Computed values

[HSE06] β-magnesium pyrophosphate (C2/m): optical dielectric constant = 2.59, real part of the refractive index = 1.61, linear birefringence = 0.032, sub-bandgap reflectance = 0.055, electronic polarizability αe = 9.72 Å³ per formula unit; vs expt.: Mg2P2O7 (P21/c): refractive index 1.602
[HSE06] AgCoF3 (P-1): optical dielectric constant = 2.57, real part of the refractive index = 1.60, linear birefringence = 0.005, sub-bandgap reflectance = 0.054, electronic polarizability αe = 5.71 Å³ per formula unit
[r2SCAN+rVV10 and HSE06] Rb2MnS2 (Ibam): optical dielectric constant = 3.55, ionic permittivity = 3.23, real part of the refractive index = 1.89, linear birefringence = 0.150, sub-bandgap reflectance = 0.094, electronic polarizability αe = 15.8 Å³ per formula unit
[r2SCAN0] magnesium metasilicate (MgSiO3) (Pbcn): optical dielectric constant = 2.56, lowest optical phonon frequency at Γ = 78 1/cm, maximum phonon frequency ω_max at Γ (with NAC) = 1192 1/cm; vs expt.: MgSiO3 (Pbca): electronic permittivity 2.69 (along b, 60 K, polarised infrared reflectance)
[r2SCAN] BaSbF5 (P4/nmm): optical dielectric constant = 2.61
[r2SCAN and r2SCAN+rVV10] tetragonal potassium hexachlorostannate (remark: has imaginary modes): optical dielectric constant = 2.83, real part of the refractive index = 1.68, linear birefringence = 0.007, sub-bandgap reflectance = 0.065, electronic polarizability αe = 21.9 Å³ per formula unit, highest polar longitudinal optical phonon frequency = 338 1/cm; vs expt.: K2SnCl6 (Fm-3m): refractive index 1.657 (single crystal, at 589 nm, 298 K)
[r2SCAN+U+rVV10 and HSE06] cesium hexachlorotungstate(V) (CsWCl6) (C2/c): optical dielectric constant = 3.46, ionic permittivity = 2.88, real part of the refractive index = 1.86, linear birefringence = 0.035, sub-bandgap reflectance = 0.091, electronic polarizability αe = 24.0 Å³ per formula unit
[HSE06] C5H11MnNO6 (Cc): optical dielectric constant = 2.34, real part of the refractive index = 1.53, linear birefringence = 0.048, sub-bandgap reflectance = 0.044, electronic polarizability αe = 16.3 Å³ per formula unit
[HSE06] orthorhombic sodium tantalate (Pnma): optical dielectric constant = 4.39, real part of the refractive index = 2.10, linear birefringence = 0.012, sub-bandgap reflectance = 0.125, electronic polarizability αe = 7.41 Å³ per formula unit
[r2SCAN] GaSbF6 (C2/m) (remark: has imaginary modes): optical dielectric constant = 2.58, real part of the refractive index = 1.61, linear birefringence = 0.012, sub-bandgap reflectance = 0.054, electronic polarizability αe = 10.2 Å³ per formula unit, highest polar longitudinal optical phonon frequency = 576 1/cm
[HSE06] CaMgP2Se6 (R3): optical dielectric constant = 5.52, real part of the refractive index = 2.35, linear birefringence = 0.347, sub-bandgap reflectance = 0.162, electronic polarizability αe = 36.5 Å³ per formula unit
[r2SCAN+U+rVV10 and HSE06] Mn2PdO6 (C2/m): optical dielectric constant = 7.03, ionic permittivity = 6.35, real part of the refractive index = 2.65, linear birefringence = 1.245, sub-bandgap reflectance = 0.205, electronic polarizability αe = 15.5 Å³ per formula unit